compound  space group  case  method  remark  result  measured
Y6C2NSe3  C2/m  -  DFT-r2SCAN  -  first-neighbor distance r(Y–C) 2.53 Å; first-neighbor distance r(Y–N) 2.53 Å; first-neighbor distance r(Y–Se) 2.90 Å  -
cubic zirconia  Fm-3m, cubic  -  DFT (LDA)  without LO-TO splitting  maximum zone-center phonon frequency (no LO-TO splitting) 581 cm⁻¹  ZrO2 (monoclinic, P21/c): highest zone-centre phonon 757 cm⁻¹ (highest Raman-active mode, Raman spectroscopy)
LiMnO4·3H2O  P63mc  -  DFT-HSE06  -  theoretical smallest direct gap 3.46 eV  -
CoNi2  I4/mmm, tetragonal  -  DFT-r2SCAN  -  interband part of Im ε(ω) at a photon energy of 3 eV 13; interband part of Im ε(ω) at a photon energy of 5 eV 4.0  -
SrAgSF  P4/nmm  (101) surface, ending in S over AgF  DFT-r2SCAN  -  outward relaxation of surface S atoms relative to the slab center -0.03 Å  -
Ba3CeRe2N8  P-3m1, trigonal  -  DFT-r2SCAN  -  average electron effective mass 34.00 m₀  -
Sr3Hg2P4  C2/m  +3% biaxial strain in the (010) plane  DFT-r2SCAN  -  total energy per atom referenced to zero strain 13.25 meV atom⁻¹; ⟨σ∥⟩ (tension positive) 2.815 GPa  -
Ti9Hg3CN2  P-3m1, trigonal  -  HISS  -  theoretical bandgap energy 0.0 eV  -
wurtzite gallium phosphide  -  P = 6 GPa  DD-RSH-CAM  -  theoretical lowest direct band-gap energy E_dir 2.394 eV  GaP (P63mc): band gap 2.19 eV (nanostructure, film, 10 K, photoluminescence excitation)
scandium monosilicide  Pnma, orthorhombic  -  DFT-r2SCAN  -  incompressibility 107 GPa  -
BeCdSi2P4(001) surface  I-4, tetragonal  top layer half a layer of P, then CdSi, from the bulk band edges  DFT-HSE06  -  VBM depth below vacuum 6.1 eV  -
Au2ScO4  C2/c, monoclinic  -  DFT-r2SCAN  -  incompressibility 164 GPa  -
RbMnCrSe3  P21/m, monoclinic  -  r2SCAN+rVV10  -  energy above hull (E_hull) 31 meV atom⁻¹; energy of cohesion 3.76 eV/atom; crystallographic density Dx 4.74 g/cm^3  -
Co6GaAl5(021) surface  Cmmm, orthorhombic  top layer half a layer of Ga, then Co  DFT-r2SCAN  -  site-projected magnetic moment of the outermost Co atoms 1.68 μB  -
KFe2GeN(111) surface  Cmcm, orthorhombic  -  DFT-r2SCAN  -  γ_surf 0.8 J/m2  -
HfZrCoCu  Amm2  -  DFT-r2SCAN  -  electric field gradient (EFG) Vzz at copper nuclei 5.74 ×10²¹ V/m²; copper electric field gradient (EFG) asymmetry parameter 0.05; unsigned quadrupole coupling constant (QCC) of Cu 30.5 MHz; Cu NQR frequency ν_NQR (highest line) 15.3 MHz  -
Au4Cu4In  I4/m, tetragonal  -  DFT-PBEsol  -  mean atomic volume 15 Å3/atom  -
Ca3LaPd8  R3m, rhombohedral  -  DFT-r2SCAN  -  g(EF) 0.62 per eV per atom  -
Gd3BiO7  P-1  at 300 K  DFT-r2SCAN  -  cubic-to-harmonic force ratio in percent at classical thermal displacements 15; four-phonon scattering as a percentage of all scattering of heat-carrying phonons 10; percentage contribution of tunneling to thermal conductivity 15  -
strontium pyrotantalate  Cmc21, orthorhombic  negative charge carriers (e⁻)  r2SCAN with spin–orbit coupling  -  max. power factor/τ (T = 300 K) 4.3 ×10¹⁰ W/(m K² s); max. power factor/τ (T = 600 K) 9.0 ×10¹⁰ W/(m K² s); max. power factor/τ (T = 900 K) 18 ×10¹⁰ W/(m K² s)  -
CaCuSF  P4/nmm, tetragonal  hydrogen in an interstitial position (H_i), at the allowed chemical potentials that minimize its formation energy  r2SCAN with HSE06 band edges  -  defect formation energy at mid-gap 2.44 eV  -
Ca8P5Cl  I-4  -  DFT-r2SCAN  -  averaged Ca self-IFC 78 N/m; averaged P self-IFC 97 N/m; averaged Cl self-IFC 35 N/m  -
Mn5Si  Cmmm  -  DFT-r2SCAN  -  first-neighbor distance r(Mn–Si) 2.59 Å; Mn–Mn nearest-neighbor distance 2.60 Å  -
BaZn2(PO4)2  P21/c, monoclinic  hydrogen in an interstitial position (H_i)  DFT-HSE06  -  transition level ε(-1/+1) measured from the VBM 4.26 eV; transition level ε(-1/+1) measured down from the CBM 1.85 eV  -